First-principles data

## CuP2U (I4/mmm)
r2SCAN results
magnetic moment: 0.6 μB per atom
experimental value: saturation moment per atom = 0.245 μB (single crystal, magnetisation)

## Cr2Hf2N5V (R3m)
mBEEF results
magnetic moment: 0.6 μB per atom

## CSnV2 (R-3m)
r2SCAN results
interband ε2 (3 eV): 15
interband ε2 (5 eV): 13

## N2O3Zr3 (Cmcm), C atom occupying an O lattice site (C_O), site 4c at 0 0.75 0.25
HSE06 results
remark: further charges may be stable
transition level above valence band (+4/+2): 1.86 eV
transition level below conduction band (+4/+2): 2.22 eV
transition level above valence band (+2/-2): 1.96 eV
transition level below conduction band (+2/-2): 2.12 eV

## Al2Cs2GeSi (P4mm)
r2SCAN results
absorption of a small sphere in water (400 to 700 nm): 7.8 μm²/μm³
absorption of a small sphere in water (700 to 1350 nm): 3.1 μm²/μm³

## CrZn12 (I4/mmm)
r2SCAN results
unscreened plasma energy of free electrons: 5.56 eV
least unscreened plasma energy over polarisations: 5.02 eV
lowest plasmon: 12.29 eV
plasmonic quality −ε1/ε2 at 633 nm: 0.23
sunlight absorbed by an opaque piece: 28 %
daylight through a 10 nm film: 10 %

## zinc-blende InP (F-43m), Ni atom occupying an In lattice site (Ni_In)
r2SCAN+rVV10 with HSE06 band edges results
emission width at 300 K (electron capture at charge 0): 0.25 eV

## InPt2Zn (Cmcm)
r2SCAN+D3(BJ)+SOC results
formation energy: -0.5 eV per atom

## Rh2O3(II)-type Ga2O3, at 600 K
r2SCAN results
lattice thermal conductivity (a): 4.8 W/(m K)
lattice thermal conductivity (b): 5.1 W/(m K)
lattice thermal conductivity (c): 4.7 W/(m K)

## Cl6LiSnV (P-31c)
HSE06 results
calculated band gap: 2.1 eV

## Ac2BaMnS5 (I4/mcm)
r2SCAN+rVV10 results
volume: 26 Å³ per atom

## SiH homobilayer
r2SCAN+rVV10 results
work of separation: 0.127 J/m²
shear stiffness: 16.0 GPa/nm
gap between the layers' outermost nuclei: 1.34 Å